Task: estimate the r2SCAN+rVV10 result for Bi3O4Cl in C2/c.
Answer: net spin moment 0.00 μB/atom

Task: estimate the r²SCAN result for Ge1 Na1 in P4/mmm.
Answer: plasma energy (minimum over polarisation directions) 4.39 eV, solar absorptance of a flat surface 22 %, quasi-static Q_LSPR (−ε_1/ε_2) at 633 nm 6.68, power reflection coefficient at 633 nm 66 %, visible light transmittance of a film 10 nm thick 57 % and absolute reflectance anisotropy between polarizations at 633 nm 86 points

Task: estimate the r²SCAN result for the (100) surface of WMoSi4 in Cmmm (11.4 Å film).
Answer: DOS within ~0.2 eV of E_F 0.362 states/eV per atom

Task: estimate the PBEsol result for Ir2 Sb1 in Fm-3m (remark: without LO-TO splitting).
Answer: maximum zone-center phonon frequency (no LO-TO splitting) 228 1/cm

Task: estimate the r2SCAN+rVV10 result for Na2In2SnS6 in I-42d.
Answer: net spin moment 0.00 μB/atom

Task: estimate the a learned potential, harmonic, on a structure that the potential relaxed and DFT didn't result for Ag3 Mo2 Tc3 Zn4 in P4/mmm.
Answer: frequency of the softest zone-centre optic mode with a machine-learning interatomic potential (negative when imaginary) 48 1/cm, ML-potential frequency of the top Gamma-point phonon excluding the LO shift 259 1/cm, phonon ω_min over cell-doubling q (ML potential, < 0 if imaginary) 20 1/cm, imaginary soft-mode frequency from an ML potential (most negative value, 0 if none) 0 1/cm, highest phonon wavenumber calculated with a machine-learning force field 283 1/cm and first moment of the normalised phonon DOS from a machine-learned potential 150 1/cm

Task: estimate the r²SCAN result for Cs1 F3 Nb1 in Pm-3m.
Answer: bulk modulus B 69 GPa

Q: What does r2SCAN+rVV10 give for Au1 Se2 Tl1 in P4/mbm?
A: The crystallographic density D_x is 8.72 g/cm³, the cohesive energy per atom is 3.14 eV per atom and the DOS at E_F is 0.065 per eV per atom.

Q: What does r2SCAN, an upper bound give for Cd1 F4 Sn1 in Aem2?
A: The potential well depth ΔE of the polar state is 45.1 meV atom⁻¹ and the energy barrier for polarization reversal is 45.1 meV atom⁻¹.

Task: estimate the r²SCAN result for baddeleyite TiO2.
Answer: cell volume per atom 9.7 Å³/atom
In the lab, it shows a volume of 8.68 Å³/atom (diffraction).

Q: What does PBEsol give for Ac1 Hf2 K1 O6 in Pmn21?
A: The net spin moment is 0.00 μB/atom.

Task: estimate the r2SCAN+rVV10 result for a freestanding sheet of S5 Se1 Th2 in Pm (1L nanosheet).
Answer: hole effective mass (harmonic mean over directions) 0.712 m₀

Task: estimate the MACE-MPA-0 (machine-learned potential) result for Ni2GaAl in P4/mmm.
Answer: formation energy from the elements -0.51 eV per atom

Q: What does PBEsol+D3(BJ) give for AlBAs2 in R3m (-0.8% biaxial strain in the (0001) plane)?
A: The total energy per atom referenced to zero strain is 1.549 meV atom⁻¹ and the average of the two in-plane principal stresses (tension taken as positive) is -1.625 GPa.

Task: estimate the HSE06 result for NiFeP2S2 in P21/c.
Answer: computed direct gap E_g^dir 0.72 eV

Q: What does VASP (PBEsol with hybrid band edges) give for Li-doped CuInS2 (10^19 cm⁻³) grown at 950 °C with an anion share of 1 and a Cu share of 1?
A: The log10 p (cm^-3) is 18.09, the log10 of the compensating charge concentration in cm⁻³ is 19.64 and the μ − μ_sat is -0.878 eV.

Task: estimate the HSE06 result for Li3BN2 in I4/mmm.
Answer: computed energy gap 2.52 eV

Task: estimate the PBE+D3(BJ) result for Al1 As1 (-2.25% biaxial strain parallel to (001), zero out-of-plane strain).
Answer: computed energy gap 1.28 eV
When unstrained Al1 As1 (zincblende, F-43m) is measured, the band gap is 2.15 eV (300 K, indirect, excitonic gap, photoluminescence).

Task: estimate the VASP (PBEsol with hybrid band edges) result for Ta-doped (10^19 cm⁻³) WSe2 alloyed with 35% WS2 and grown at 900 °C with an anion share of 0.6.
Answer: log10 p (cm^-3) 17.89 and μ − μ_sat -0.840 eV

Q: What does r²SCAN give for B1 Ta3 in Cmcm?
A: The net spin moment is 0.00 μB/atom.

Task: estimate the PBEsol result for Hf1 N2 Ti1 in R3m.
Answer: lowest zone-centre optic mode frequency (negative when imaginary) 139.6 1/cm, phonon-limited in-plane resistivity ρ_ab at 300 K 22.22 μΩ cm, ρ_ph(300 K) along c 24.14 μΩ cm, λ 0.457 and electron mean free path at 300 K 5.869 nm

Task: estimate the PBE result for B1 HfC (shear strain of +4.5% between the [001] and [110] directions) (remark: without LO-TO splitting).
Answer: maximum zone-center phonon frequency (no LO-TO splitting) 440 1/cm

Q: What does r2SCAN+rVV10 give for Cs4ZnGe3Cl12 in R3m?
A: The net spin moment is 0.00 μB/atom.

Q: What does r2SCAN+rVV10 give for Na1 S2 Th1 in R-3m?
A: The crystallographic density D_x is 5.65 g/cm³, the signed distance to the hull of all other phases (positive above) is 82 meV atom⁻¹, the cohesive energy per atom is 5.28 eV per atom and the DOS at E_F is 0.64 per eV per atom.

Task: estimate the PET-OMat-S (machine-learned potential) result for Al1 Ga1 In1 N3 in P3m1.
Answer: bulk modulus B 152 GPa

Task: estimate the PET-MAD, anharmonic (SCPH), on a structure that the potential relaxed and DFT didn't result for Rb2CaSnPo4 in I-42m (temperature: 300).
Answer: lowest static phonon frequency in the supercell at 300 K (SCPH, machine-learned potential) -7 1/cm, SCPH static frequency of the lowest cell-doubling phonon at 300 K with an MLIP -7 1/cm, static SCPH frequency of the lowest zone-center optical mode (when polar) at 300 K using an MLIP 31 1/cm, SCPH anharmonicity parameter σ at T = 300 K with quantum nuclear motion, using a machine-learning interatomic potential 0.29, vibrational contribution to the free energy at 300 K by SCPH with a machine-learned force field (MLFF) -89.7 meV atom⁻¹ and anharmonicity measure σ^A at 300 K without zero-point motion (SCPH, machine-learned potential) 0.28

Q: What does LDA give for rutile SnO2 (-4.5% biaxial strain parallel to (001), zero out-of-plane strain)?
A: The computed energy gap is 1.81 eV.
In the lab, unstrained SnO2 (rutile, P42/mnm) shows a band gap of 3.59 eV (direct forbidden).

Task: estimate the PBE result for Cd1 Te1 (-1.5% uniaxial deformation along [001]).
Answer: hole effective mass (harmonic mean over directions) 0.131 m₀, total energy per atom referenced to zero strain 0.576 meV atom⁻¹ and uniaxial tensile stress (negative in compression) -0.330 GPa
As measured, unstrained Cd1 Te1 (F-43m) has a hole mass of 0.72 mₑ (of the heavy hole).

Q: What does r²SCAN give for MoCo2Al2Ge3 in P-1?
A: The crystallographic density D_x is 7.11 g/cm³, the signed distance to the hull of all other phases (positive above) is 149 meV atom⁻¹, the cohesive energy per atom is 4.41 eV per atom and the DOS at E_F is 0.28 per eV per atom.

Task: estimate the r²SCAN result for Au1 Cu1 Gd1 in Pnma.
Answer: crystallographic density D_x 11.63 g/cm³, cohesive energy per atom 4.35 eV per atom and DOS at E_F 0.637 per eV per atom

Task: estimate the PBEsol result for a (001)-oriented surface of GdFeO3-type SrRuO3 (t_film = 8.3 Å).
Answer: DOS within ~0.2 eV of E_F 0.858 states/eV per atom

Q: What does r²SCAN give for H4 Pd5 Sc1 in Cmmm?
A: The crystallographic density D_x is 9.33 g/cm³, the signed distance to the hull of all other phases (positive above) is 13 meV atom⁻¹, the cohesive energy per atom is 3.78 eV per atom and the DOS at E_F is 0.22 per eV per atom.